First-principles data

At the r²SCAN+rVV10 level, AgLi2SbSe4 (space group I-4) shows a nearest neighbours (Sb–Se) of 2.50 Å, a nearest neighbours (Li–Se) of 2.51 Å and a nearest neighbours (Ag–Se) of 2.62 Å.

At the HSE06 level, Ag7Au2Ga2(1 1 0) (space group C2/m) (9.3 Å film) shows a work function of 4.41 eV.

According to r²SCAN+rVV10 shifted to the HSE06 gap, C14H14CdCl2N2O4 (space group P-1) has an onset of direct absorption at 1 per μm of 4.08 eV, a theoretical onset above band gap of 0.21 eV, an onset of direct absorption at 10 per μm of 4.20 eV, a direct absorption at 589 nm of 0.00 per μm and an efficiency of an ideal solar cell 0.5 μm thick by direct absorption of 0.0 %.

According to r2SCAN, S2ScY (space group R3m) has an absorption of a small sphere in water (400 to 700 nm) of 36 μm²/μm³ and an absorption of a small sphere in water (700 to 1350 nm) of 5.6 μm²/μm³.

According to rigid-ion Morse (force field), K2NiF4-type barium orthostannate (remark: without LO-TO splitting) has a highest zone-center phonon frequency of 681 cm⁻¹.

According to r2SCAN, PtGa2Al6 (space group Immm) has a formation energy of -0.34 eV per atom.

At the r2SCAN level, CdF9Hg2K3 (space group P-3m1) shows an electrons per atom (filled shells, K 3p) of 6.0, a band centre from the valence band top (filled shells, K 3p) of -12.03 eV, an electrons per atom (filled shells, Hg 5d) of 9.9, a band centre from the valence band top (filled shells, Hg 5d) of -4.28 eV, an electrons per atom (filled shells, Cd 4d) of 9.9 and a band centre from the valence band top (filled shells, Cd 4d) of -5.77 eV.

According to HSE06, Ag2O4Zn (space group I41/a) has a theoretical band gap of 2.18 eV.

According to PBEsol, a neutral Ga vacancy (10-fold site) in Mg3Ag2Ga4Al2 (space group P-3m1) (44-atom cell) has a density of states within about 0.4 eV of the Fermi level of 0.275 states/eV per atom.

According to r2SCAN, BaInMg (space group C2/m) has a field gradient Vzz (Ba) of 6.32 ×10²¹ V/m², a field gradient's asymmetry (Ba) of 0.33, a quadrupole coupling size (Ba) of 36.1 MHz, a highest NQR line (Ba) of 18.4 MHz, a field gradient Vzz (Mg) of -0.40 ×10²¹ V/m² and a field gradient's asymmetry (Mg) of 0.93.

According to r²SCAN+rVV10 with HSE06 band edges, a ZrIr3 (110) (Pm-3m) contact to P (010) (Cmce) (remark: this method failed a lab check: a barrier's change between two metals on one substrate) has an electron barrier of 0.115 eV and a hole barrier of 0.278 eV.

At the r²SCAN+SOC level, η-carbide CCo6Mo6 shows a spin magnetisation of 0.69 T.

According to r2SCAN, NaLiHfZr3N6 (space group P3112) has a volume of 12.0 Å³ per atom.

At the r2SCAN level, an atomically thin sheet of Mn3RhTe8 (space group R-3m) (1 layer) (remark: doubtful: it includes the strain energy of another functional's geometry) shows a formation energy of -0.37 eV per atom.

According to r2SCAN, ZnSeO4·H2O(0 1 0) (space group C2/c) (terminated by 2 O, with 2 H beneath, from the bulk band edges) has a surface ionization energy of 8.87 eV.

At the r²SCAN+rVV10 and r²SCAN level, AsHg3ISe4 (space group P63mc) (remark: signs depend on the cell's orientation) shows a piezoelectric strain coefficient (d15) of -6.0 pC/N, a piezoelectric strain coefficient (d31) of -1.9 pC/N and a piezoelectric strain coefficient (d33) of 9.5 pC/N.

At the HSE06 level, Mo-site Ir in molybdenite (molybdenum disulfide) (space group P63/mmc) shows a transition level above valence band (+1/0) of 0.50 eV, a transition level below conduction band (+1/0) of 0.96 eV, a transition level above valence band (0/-1) of 0.87 eV and a transition level below conduction band (0/-1) of 0.58 eV.

According to r2SCAN, MnFe3Pt12 (space group P4/mmm) has a states at the Fermi level of 0.78 per eV per atom.

At the r²SCAN with HSE06 band edges level, N on O's site in ScGeSbO6 (space group P42nm) (site 4c at 0.18 0.18 0.49) shows an emission width at 300 K (hole capture at charge -1) of 0.62 eV.

At the a test of r²SCAN's magnetic order (no splitting calculated) level, FLiMnMoO4 (space group C2/c) (remark: not an altermagnet) shows a mean altermagnetic splitting in HSE06 of 0.000 eV.

According to r2SCAN, barium cadmium pyrophosphate (BaCdP2O7) (space group P-1) has a rms displacement at 298 K (Ba, a) of 0.108 Å, a rms displacement at 298 K (Ba, b) of 0.089 Å, a rms displacement at 298 K (Ba, c) of 0.092 Å, a rms displacement at 298 K (Cd, a) of 0.084 Å, a rms displacement at 298 K (Cd, b) of 0.139 Å and a rms displacement at 298 K (Cd, c) of 0.090 Å.

At the r2SCAN level, Fe3Ni2Pt4 (space group C2/m) shows a net magnetic moment of 1.40 μB per atom.

According to a Pourbaix diagram (r²SCAN, with tabulated energies of ions and oxides), Mg4Rh7As6 (space group Im-3m) (pH: 7) has a driving force to decompose in water at pH 7 and 0 V of 0.71 eV per atom, a share of its atoms other than O and H that dissolve or leave as gas at pH 7 and 0 V of 24 % and a volume of the solids with oxygen that it turns into at pH 7 and 0 V, over its own of 0.0.

At the r2SCAN level, AuInSrZn2 (space group Imm2) shows a volume of 22.4 Å³ per atom.